According to r2SCAN+rVV10, PdPtSe4 (space group P2/m, monoclinic) has an unscreened Drude plasma frequency ħω_p of 2.99 eV, a lowest unscreened intraband plasma energy over electric-field directions of 2.61 eV, a lowest plasmon energy of 21.31 eV, an absorptance averaged over the solar spectrum in the opaque limit of 41 %, a daylight transmittance of a 10 nm film of 18 % and a width of the hyperbolic region of 0.00 eV.

According to r²SCAN, VCrB2 (space group Cm, monoclinic) has a density ρ of 6.019 g/cm3, an average nearest-neighbor distance ⟨d_NN⟩ of 1.976 Å, a lattice constant a of 5.945 Å, a lattice parameter b of 11.71 Å, a c of 4.219 Å and an angle between the a and c axes of the conventional cell of 110.6 deg.

At the r²SCAN level, HfMn2Pt9 (space group P4/mmm, tetragonal) shows a formation energy per atom of -0.7 eV atom⁻¹.

Measurements on Sn0.25Pb0.75Te (alloy, Fm-3m) find an electronic permittivity of 38 (film, 300 K, infrared reflectivity). According to r2SCAN and r2SCAN+rVV10, Pb3SnTe4 (space group P4/mmm, tetragonal) (remark: has imaginary modes) has an electronic dielectric constant of 28.2, a refractive index (RI) of 5.31, an optical anisotropy Δn of 0.054, a reflectivity below the band gap of 0.467, an electronic polarisability of 57.8 Å³ per formula unit and a highest longitudinal-optic (LO) polar mode frequency of 122 1/cm.

At the r²SCAN level, TiP2S6 (space group Fdd2, orthorhombic) shows an electron effective mass along c of 2.1 m_0, an electron m* (∥ b) of 7.2 m_0 and an electron m* (∥ a) of 11 m_0.

According to r2SCAN+SOC, LaPtAl (space group Pnma, orthorhombic) has a density of states within about 0.4 eV of the Fermi energy of 0.494 states/eV per atom.

According to r2SCAN+rVV10, BiRe2O6 (space group C2/c) has a bulk modulus B_0 of 166 GPa.

According to HSE06 with spin–orbit coupling, In0.875Ga0.125As/In0.125Al0.875Sb on GaSb(001) has a CBO (In0.125Al0.875Sb − In0.875Ga0.125As) of 1.386 eV, a VBO (In0.875Ga0.125As − In0.125Al0.875Sb) of -0.252 eV, a calculated band gap E_g of In0.875Ga0.125As of 0.218 eV and a calculated band gap E_g of In0.125Al0.875Sb of 1.352 eV.